[DFT (PBEsol)] gamma TiAl, pressurized to 5 GPa: volume = 15.2 Å³/atom
[r²SCAN+rVV10] Ca2Mn4As3P in P4mm: net magnetic moment = 0.00 μB/atom
[DFT (r2SCAN)] Hg2TeSe in P3m1, superlattice, 3/3 stacking: volume = 32.6 Å³/atom
[DFT (r2SCAN)] CeYGa4 in P6/mmm: density = 6.47 g/cm³, energy above competing phases = 7 meV/atom, cohesive energy = 3.99 eV/atom, states at Fermi level = 0.87 per eV per atom
[hybrid DFT (HSE06)] Lu2O2(SO4) in C2/c: computed least direct gap = 7.32 eV
[DFT (r2SCAN)] RhBe2 in P-62m: formation energy = -0.30 eV/atom
[DFT (r2SCAN)] AgPbSeI in P3m1: formation energy = -0.46 eV/atom
[GLLB-SC] InGaN2 in R-3m, +3% uniaxial strain along [0001], other dimensions held: computed smallest direct gap = 1.281 eV; vs measured: In0.5Ga0.5N (alloy, wurtzite, P63mc): band gap = 1.75 eV (film, 295 K, optical absorption)
[HSEsol] Cs2LaBr5 in Pnma: net magnetic moment = 0.00 μB/atom
[PBE+rVV10L] Bi2S3, ultrathin sheet: ionization energy = 6.48 eV
[DFT (r2SCAN)] NaRh3B2 in P6/mmm: density = 7.68 g/cm³, energy above competing phases = -44 meV/atom, cohesive energy = 5.35 eV/atom, states at Fermi level = 0.27 per eV per atom
[LDA (VWN)] YPtAs in F-43m, in the YPtSb lattice: computed band gap = 0.00 eV
[DFT (r2SCAN)] Pd2CuH3 in R3m: net magnetic moment = 0.00 μB/atom
[hybrid DFT (HSE06)] RbNa2BN2 in Immm: computed band gap = 2.11 eV
[hybrid DFT (HSE06)] Bi2CdTe4 in R-3m: computed band gap = 0.91 eV
[PET-OMat-S (machine-learned potential)] layered LiRhO2, [11-20] axis strained by +1.6%, remaining dimensions unchanged: lowest optical phonon at the zone centre (negative if imaginary) = 105.3 cm⁻¹
[DFT (PBEsol)] hexagonal TiB2, pressurized to 7.5 GPa: density of states within about 0.2 eV of the Fermi level = 0.122 states/eV per atom, shear modulus (Hill average) = 289.0 GPa, Young's modulus (Hill average) = 653.1 GPa, elastic constant C11 = 727.9 GPa, elastic constant C12 = 85.28 GPa, elastic constant C13 = 131.0 GPa; vs measured: TiB2 (P6/mmm): C12 = 49 GPa (by resonant ultrasound spectroscopy, on a single crystal); TiB2 (P6/mmm) at ambient pressure: shear modulus = 241 GPa (ceramic, ultrasonic velocity), Young's modulus = 570 GPa (ceramic, commercial tile, manufacturer's static value), C11 = 690 GPa (single crystal), C13 = 98.4 GPa (single crystal, 300 K, rectangular parallelepiped resonance)
[r²SCAN+rVV10] Ca2ReO5(CN) in Pm: volume = 15.9 Å³/atom
[hybrid DFT (HSE06)] RbOsCl6 in R-3: largest atomic moment = 1.73 μB, magnetisation = 0.00 T, lead of parallel spins over the best other order = -9 meV per magnetic atom
[DFT (r2SCAN)] c-BP (remark: doubtful: it includes the strain energy of another functional's geometry): formation energy = -0.48 eV/atom; vs measured: formation enthalpy = -115.5 kJ/mol (cubic, 298 K)
[PET-OMat-S (machine-learned potential)] Y2ScAlN4 in R-3m: formation energy = -1.56 eV/atom
[HSEsol] K5NaS3 in Amm2: computed band gap = 3.17 eV
[DFT-LDA] body-centered cubic Li: density of states within about 0.2 eV of the Fermi level = 0.490 states/eV per atom, mean Fermi velocity = 8.210 10⁵ m/s, Drude plasma energy (mean over directions) = 6.668 eV, resistivity times mean free path, ρλ (mean over directions) = 9.405 10⁻¹⁶ Ω m²; vs measured: plasma energy = 6.4 eV (by fitting optical data)
[r²SCAN+rVV10] NaBaHI in P4/nmm: density = 3.32 g/cm³, cohesive energy = 2.80 eV/atom, states at Fermi level = 0.182 per eV per atom